{"compound": "α-quartz GeO2", "space_group": "P3121", "system": "Al on Ge's site next to N on O's site", "method": "PBE0", "remark": "Al_Ge–N_O(+2) has rearranged away from the named sites; the host may rearrange around Al_Ge–N_O(+2); the host may rearrange around N_O(+2)", "binding energy (positive if they attract) (Al_Ge(0) + N_O(+2) → Al_Ge–N_O(+2)) [eV]": 2.15}
{"compound": "C₁₂H₂₀CoN₂O₁₂", "space_group": "C2/m, No. 12", "system": "under 1.5 GPa", "method": "r²SCAN+rVV10", "volume [Å³ per atom]": 8.4, "observed": "C12H20CoN2O12 (C2/m) at ambient pressure: volume 9.18 Å³/atom (293 K, diffraction)"}
{"compound": "CsSi", "space_group": "I4₁/acd, No. 142", "method": "diffusion Monte Carlo on cohesion (with LDA's fixed nodes, against r²SCAN)", "correction by diffusion Monte Carlo to the cohesive energy [eV per atom]": -0.03}
{"compound": "AgTl₂Rb₃Cl₆", "space_group": "C2/m, No. 12", "method": "r²SCAN+rVV10", "volume [Å³ per atom]": 31.1}